DFT results

chalcopyrite ZnSiP2 (space group I-42d) by optB88-vdW => bulk modulus 85 GPa; vs measured: bulk modulus = 97.5 GPa (powder)
CrGeOS (space group #44) by r2SCAN+rVV10 => n(Cr 3d) per atom summed over filled states 4.6, occupied Cr 3d band center relative to the Fermi level -2.72 eV, n(Ge 4s) per atom summed over filled states 1.6, occupied Ge 4s band center relative to the Fermi level -6.88 eV, n(Ge 4p) per atom summed over filled states 1.6, occupied Ge 4p band center relative to the Fermi level -3.91 eV